C<sub>5</sub>Si<sub>4</sub>Ti (space group #119) by GGA-PBEsol -> lowest Γ-point phonon frequency excluding acoustic modes (imaginary reported as negative) 150.1 cm⁻¹, isotropically averaged linear thermal expansion coefficient (TEC) at 300 K 1.746 ppm/K, mode-averaged Grüneisen parameter at T = 300 K 0.481, C<sub>P</sub>(T = 300 K) 147.9 J/(mol K), absolute entropy at 298.15 K 111.3 J/(mol K)
Zn4Ga7Al (space group P-3m1) by r²SCAN -> energy above hull (E<sub>hull</sub>) 94 meV atom⁻¹, atomisation energy per atom 2.35 eV/atom, total density of states (TDOS) at E<sub>F</sub> 0.31 per eV per atom, bare linear specific-heat coefficient γ<sub>b</sub> 8.8 mJ/(mol K²), crystallographic density D<sub>x</sub> 6.41 g/cm3
Mg<sub>8</sub>Ni<sub>4</sub>Y (space group #139) by r²SCAN -> energy above hull (E<sub>hull</sub>) 60 meV atom⁻¹, atomisation energy per atom 2.90 eV/atom, total density of states (TDOS) at E<sub>F</sub> 0.51 per eV per atom, bare linear specific-heat coefficient γ<sub>b</sub> 15.5 mJ/(mol K²), crystallographic density D<sub>x</sub> 3.81 g/cm3
CoY<sub>2</sub>Zn (space group #123) by r²SCAN -> energy above hull (E<sub>hull</sub>) 0.0 meV atom⁻¹, atomisation energy per atom 3.87 eV/atom, total density of states (TDOS) at E<sub>F</sub> 0.56 per eV per atom, bare linear specific-heat coefficient γ<sub>b</sub> 5.24 mJ/(mol K²), crystallographic density D<sub>x</sub> 5.92 g/cm3
LaNiO<sub>3</sub> (space group #167), uniaxial strain ∥ [1-100]: -1.2% by PBEsol+DMFT (remark: doubtful: the cells may differ in a second way, such as a distortion that only some of them made, so their differences needn't come from the stated change) -> electronic heat capacity coefficient 9.410 mJ/(mol K²) [experiment: LaNiO3 (R-3c): Sommerfeld coefficient 11.7 mJ/(mol K²) (on a single crystal)]
Mg<sub>3</sub>Pt<sub>2</sub>Zr<sub>2</sub> (space group #166) by r²SCAN -> energy above hull (E<sub>hull</sub>) 5 meV atom⁻¹, atomisation energy per atom 4.72 eV/atom, total density of states (TDOS) at E<sub>F</sub> 0.50 per eV per atom, bare linear specific-heat coefficient γ<sub>b</sub> 8.26 mJ/(mol K²), crystallographic density D<sub>x</sub> 7.75 g/cm3, formation energy with SOC -0.736 eV/atom
Fe12AlGa3 (space group Imm2) by PBEsol+DMFT -> electronic heat capacity coefficient 316.8 mJ/(mol K²)
Hf4Rh7Si6 (space group Im-3m) by r²SCAN -> energy above hull (E<sub>hull</sub>) 0.0 meV atom⁻¹, atomisation energy per atom 6.43 eV/atom, total density of states (TDOS) at E<sub>F</sub> 0.31 per eV per atom, bare linear specific-heat coefficient γ<sub>b</sub> 12.4 mJ/(mol K²), crystallographic density D<sub>x</sub> 10.41 g/cm3, formation energy with SOC -1.047 eV/atom
SbSc<sub>2</sub>Se (space group #123) by r²SCAN -> absolute entropy at 298.15 K 142.28 J/(mol K)
Nb<sub>2</sub>NiSe<sub>5</sub> (space group #63) by r²SCAN+rVV10 -> energy above hull (E<sub>hull</sub>) 20 meV atom⁻¹, atomisation energy per atom 4.84 eV/atom, total density of states (TDOS) at E<sub>F</sub> 0.20 per eV per atom, bare linear specific-heat coefficient γ<sub>b</sub> 3.84 mJ/(mol K²), crystallographic density D<sub>x</sub> 6.02 g/cm3
CrB<sub>2</sub> (chromium diboride) (space group #166) by PBEsol, quasi-harmonic to first order, at constant pressure, with the electrons' part, if any -> molar heat capacity C<sub>p</sub> at 300 K using the PBEsol functional 46.2 J/(mol K) [experiment: CrB2 (P6/mmm): heat capacity 52.5 J/(mol K)]
CoNiTa (space group #63) by PBEsol+DMFT -> electronic heat capacity coefficient 6.198 mJ/(mol K²)
TaVCu6Zn4 (space group I4/mmm) by PBEsol+DMFT -> electronic heat capacity coefficient 15.54 mJ/(mol K²)
CdCs<sub>2</sub>F<sub>6</sub>Na (space group #225) by r²SCAN -> energy above hull (E<sub>hull</sub>) 4 meV atom⁻¹, atomisation energy per atom 3.45 eV/atom, total density of states (TDOS) at E<sub>F</sub> 0.64 per eV per atom, bare linear specific-heat coefficient γ<sub>b</sub> 15.0 mJ/(mol K²), crystallographic density D<sub>x</sub> 4.83 g/cm3
ScMnC (space group C2/m) by r²SCAN -> energy above hull (E<sub>hull</sub>) 137 meV atom⁻¹, atomisation energy per atom 5.24 eV/atom, total density of states (TDOS) at E<sub>F</sub> 0.44 per eV per atom, bare linear specific-heat coefficient γ<sub>b</sub> 3.09 mJ/(mol K²), crystallographic density D<sub>x</sub> 5.19 g/cm3
CrRh6Pd (space group P4/mmm) by PBEsol+DMFT -> electronic heat capacity coefficient 38.000 mJ/(mol K²)